## AlGa2P2Sb (Cm)
rSCAN results
average electron effective mass: 0.26 mₑ

## antifluorite K2Se (Fm-3m), on the lattice of K2S
PBE+D3(BJ) results
average electron effective mass: 0.32 mₑ

## ScTaO4 (P-4m2), on the lattice of YTaO4
DFT (PBEsol) results
remark: doubtful
average electron effective mass: 0.66 mₑ

## Li2CN2 (I4/mmm), -1.5% biaxial strain in the (001) plane
DFT (PBEsol) results
average electron effective mass: 0.71 mₑ

## Mn2AsPO6, two-dimensional crystal
DFT (PBEsol) results
remark: not the ground state
average electron effective mass: 1.43 mₑ

## GaBP2 (P3m1), +3.6% biaxial strain in the (0001) plane, other dimensions held
DFT (PBEsol) results
remark: doubtful
average electron effective mass: 0.33 mₑ

## B2PSb (P-4m2), at 6 GPa
rSCAN results
average electron effective mass: 0.31 mₑ

## BeTe (F-43m), +2% uniaxial strain along [111]
RPBE+D3 results
average electron effective mass: 0.29 mₑ

## AlMgLuC2 (P3m1)
r2SCAN meta-GGA results
average electron effective mass: 0.37 mₑ

## HgBeS2 (P-4m2)
DFT (PBE) results
average electron effective mass: 0.17 mₑ

## Zn3CaO4 (P-43m)
DFT (PBE) results
average electron effective mass: 0.25 mₑ

## ZnCdS2 (P-4m2), at 1 GPa
r2SCAN meta-GGA results
average electron effective mass: 0.17 mₑ

## zinc blende CdSe (F-43m), +0.8% biaxial strain in the (111) plane
DFT-LDA results
average electron effective mass: 0.05 mₑ
experiment: CdSe (F-43m): electron mass 0.119 m_e (film, doped, 10.5 nm, 4.2 K, cyclotron resonance)

## B2AsSb (R3m), at 4 GPa
DFT (PBEsol) results
average electron effective mass: 0.30 mₑ

## zinc blende CdTe, +2.4% biaxial strain in the (001) plane
WC results
average electron effective mass: 0.05 mₑ
experiment: unstrained CdTe (F-43m): electron mass 0.1 m_e (298 K)

## Na2HI (P4/mmm)
DFT-LDA results
average electron effective mass: 0.38 mₑ

## AlInSc2N4 (Cm)
r²SCAN+D3(BJ) results
average electron effective mass: 0.53 mₑ

## YGaN2 (P3m1)
rSCAN results
average electron effective mass: 0.16 mₑ

## zinc blende InP
GLLB-SC results
average electron effective mass: 0.08 mₑ
experiment: electron mass 0.077 m_e (at Γ)

## MnSbSe2Cl (C2/m)
r²SCAN+rVV10 results
average electron effective mass: 0.38 mₑ

## RhScTe (F-43m)
r2SCAN meta-GGA results
average electron effective mass: 0.53 mₑ

## AgNO3 (R-3c)
PBE+D3 results
remark: doubtful
average electron effective mass: 3.29 mₑ

## Be2CaP2 (P-3m1)
r²SCAN+D3(BJ) results
average electron effective mass: 0.42 mₑ

## cubic CdF2
DFT (PBEsol) results
average electron effective mass: 0.37 mₑ
experiment: electron mass 0.4 m_e

## B1 BaS
rev-vdW-DF2 results
average electron effective mass: 0.44 mₑ

## SnGe7S8 (Cm)
r²SCAN+rVV10 results
average electron effective mass: 0.29 mₑ

## cuprite (Cu2O), -1.5% biaxial strain in the (001) plane, other dimensions held
SCAN results
average electron effective mass: 0.94 mₑ
experiment: unstrained Cu2O (Pn-3m): electron mass 0.96 m_e

## cubic BaCl2
SCAN results
average electron effective mass: 0.95 mₑ

## rock salt NaBr, -1.5% biaxial strain in the (110) plane, other dimensions held
r2SCAN meta-GGA results
average electron effective mass: 0.33 mₑ

## antifluorite Li2Se, -0.8% uniaxial strain along [001]
DFT (PBE) results
remark: doubtful
average electron effective mass: 0.38 mₑ

## YBiAs2O8 (I-4m2)
r2SCAN meta-GGA results
average electron effective mass: 0.60 mₑ

## rock salt BaTe
DFT-LDA results
average electron effective mass: 0.34 mₑ